r2SCAN+rVV10 predicts that Bi2SnS4 (C2/m) has a K/G of 2.29, a longitudinal speed of sound of 3.44 km/s, a shear wave velocity of 1.80 km/s, a mean sound speed of 2.02 km/s, a Θ_D of 200 K and a minimum lattice thermal conductivity of 0.43 W/m·K.

DFT (r2SCAN) gives the indium–yttrium anti-site defect pair in YCdInS4 (Imma) (charge: 0) an energy cost of swapping two nearby atoms of -0.19 eV.

GAM predicts that Ca2AlTaO6 (Fm-3m) (fixed Sr2AlTaO6 cell) has a calculated direct gap E_g,dir of 3.526 eV.

hybrid DFT (HSE06) predicts that substitutional Cl on the O site in BaSi(PO4)2 (C2/m) (Wyckoff position 4i (0.32, 0, 0.88)) has a (+/−) charge transition level above the VBM of 4.24 eV and a (+/−) charge transition level below the CBM of 3.16 eV.

DFT (r2SCAN) predicts that lithium hexahydroxostannate (P2_1/c) has a K/G of 1.79, a longitudinal speed of sound of 5.15 km/s, a shear wave velocity of 2.91 km/s, a mean sound speed of 3.24 km/s, a Θ_D of 473 K and a minimum lattice thermal conductivity of 1.5 W/m·K.

DFT (r2SCAN) predicts that SrBiCuS3 (P2_1/m) has an rms vibrational amplitude of strontium along a single axis at T = 0 K of 0.045 Å, an rms vibrational amplitude of bismuth along a single axis at T = 0 K of 0.036 Å, an rms vibrational amplitude of copper along a single axis at T = 0 K of 0.057 Å and an rms vibrational amplitude of sulfur along a single axis at T = 0 K of 0.054 Å.

G0W0 from r2SCAN predicts that strontium pyrotantalate (Cmcm) has a one-shot GW band gap of 5.09 eV. In experiments on it, the band gap is 4.6 eV.

r2SCAN shifted to the HSE06 gap predicts that disodium tellurite (P2_1/c) has an index of refraction at 589 nm for light polarized 40° from the c-axis of 1.81, a refractive index at 589 nm for light polarized at 38° to a of 1.95 and a refractive index for 589 nm light polarised parallel to the b-axis of 1.96.

DFT (r2SCAN) predicts that a (100)-oriented FePdTeO6 surface (P4_2nm) (terminated by O over 2 O, from the bulk band edges) has a surface EA of 6.6 eV.

DFT (r2SCAN) gives Ca5In2Sb (I4/mcm) an enthalpy of formation of -0.7 eV/atom.

DFT (r2SCAN) predicts that CuCrHfS4 (Imma) (at 300 K) has an upper cut-off frequency enclosing 50% of the integrated spectral thermal conductivity κ(ω) for 100 nm grains of 54 1/cm and an upper cut-off frequency enclosing 90% of the integrated spectral thermal conductivity κ(ω) for 100 nm grains of 183 1/cm.

hybrid DFT (HSE06) gives CaCoN (P4/mmm) an ε_∞ of 10.3, a refraction index of 3.21, a double refraction of 0.308, a reflectivity below the band gap of 0.276 and an electronic dipole polarizability of 8.14 Å³ per formula unit.

SevenNet-l3i5 (machine-learned potential) gives B19 TiAu an enthalpy of formation of -0.4 eV/atom.

DFT (r2SCAN) predicts that the (120) surface of Zn2GaSbN4 (Pmn21) has a surface energy γ of 1.3 J/m2.

HSE06 + SOC predicts that free carriers (electrons) in NaBa4Bi3O12 (Im-3m) has a S (600 K, doping 1e+18 cm⁻³) of -444 μV/K, a S (600 K, doping 1e+19 cm⁻³) of -250 μV/K and a S (600 K, doping 1e+20 cm⁻³) of -92 μV/K.

DFT (r2SCAN) gives LiNbPt6 (P4/mmm) an ε_2 at 3 eV excluding the intraband (Drude) term of 25 and an ε_2 at 5 eV excluding the intraband (Drude) term of 7.0.